Computed values

Ag₂InBS₄ (I-4, #82)
functional: r2SCAN
cell volume per atom: 20.2 Å³ per atom

CoSi (Pnma), +1.2% biaxial strain in the (001) plane
functional: MACE-MPA-0 (machine-learned potential)
cell volume per atom: 11.7 Å³ per atom

Cs₂AuI (R-3m, #166)
functional: HSE06
cell volume per atom: 56.1 Å³ per atom

NbV₂C₂ (R-3m, #166)
functional: PET-OMAD-S (machine-learned potential)
cell volume per atom: 10.9 Å³ per atom

SrLa3Pt (P21/m)
functional: r2SCAN
cell volume per atom: 37.8 Å³ per atom

Ba2Ca2Au4As3P (Cm), at 1 GPa
functional: HISS
cell volume per atom: 23.8 Å³ per atom

Sc₅As₂ (C2/c, #15)
functional: r2SCAN
cell volume per atom: 21.4 Å³ per atom

YSc₂Au₄Si₄ (Immm, #71)
functional: r2SCAN
cell volume per atom: 17.8 Å³ per atom

Cs₂InAsTe (Pbcm, #57)
functional: r²SCAN+rVV10
cell volume per atom: 42.2 Å³ per atom

CaSeO₃ (P2₁/c, #14), (010) biaxial strain, ε = -1.5%
functional: PBEsol
cell volume per atom: 13.7 Å³ per atom

Ag₃PaCl₈ (C222, #21)
functional: r²SCAN+rVV10
cell volume per atom: 26.6 Å³ per atom

GeC₂Br₂ (P-3m1, #164)
functional: r²SCAN+D4
cell volume per atom: 22.8 Å³ per atom

Pt3GaB (R32)
functional: r2SCAN
cell volume per atom: 14.7 Å³ per atom

Y₂Rh₄Ge₃Sb (P-4m2, #115)
functional: r2SCAN
cell volume per atom: 18.3 Å³ per atom

ZnAl₂O₄ spinel (Fd-3m, #227), -1.5% uniaxial strain parallel to [111]
functional: rigid-ion Morse (force field)
cell volume per atom: 9.3 Å³ per atom
measured: unstrained ZnAl2O4 (Fd-3m): volume = 9.44 Å³/atom (diffraction)

EuCr(PO4)2 (C2/c)
functional: r²SCAN+U
cell volume per atom: 11.9 Å³ per atom

MgNi11 (C2/m)
functional: r2SCAN
cell volume per atom: 10.9 Å³ per atom

HfTi5Mo2Ga4 (C2/m), +1.6% biaxial strain in the (001) plane
functional: r2SCAN
cell volume per atom: 16.4 Å³ per atom

CdHg₄Se₂Te₃ (C2/m, #12)
functional: r2SCAN
cell volume per atom: 26.8 Å³ per atom

Pb₂Sb₂S₅ (Pnma, #62)
functional: r²SCAN+rVV10
cell volume per atom: 25.1 Å³ per atom

MgAg₆Ga₅ (C2/m, #12)
functional: r2SCAN
cell volume per atom: 17.1 Å³ per atom

ZrNiSn half-Heusler
functional: r²SCAN+rVV10
cell volume per atom: 18.9 Å³ per atom
measured: volume = 19.04 Å³/atom (diffraction)

HgSO4 (Pmn21)
functional: LDA
cell volume per atom: 12.2 Å³ per atom
measured: volume = 12.59 Å³/atom (diffraction)

Ca₂RhPt₃Al₄ (P-4m2, #115)
functional: r2SCAN
cell volume per atom: 18.4 Å³ per atom

Ba4Zn3Si (Pmm2)
functional: r2SCAN
cell volume per atom: 33.8 Å³ per atom

Sn₂Ge₃Se₆ (C2, #5)
functional: HSE03
cell volume per atom: 26.2 Å³ per atom

Sc₄InGaO (Cmcm, #63)
functional: r2SCAN
cell volume per atom: 19.5 Å³ per atom

CaRhSi (P4/nmm, #129)
functional: LAK
cell volume per atom: 19.9 Å³ per atom

Cd₂HgS₂Se (P1, #1)
functional: PET-OMat-S+D3(BJ) (machine-learned potential)
cell volume per atom: 23.0 Å³ per atom

Ca₈Co (Fm-3m, #225)
functional: SG4
cell volume per atom: 37.0 Å³ per atom

C₇H₆MnN₄O₂ (P2₁/c, #14)
functional: r²SCAN+rVV10
cell volume per atom: 9.5 Å³ per atom

Ba₂MoN₂ (P6₃/m, #176)
functional: r²SCAN+rVV10
cell volume per atom: 22.6 Å³ per atom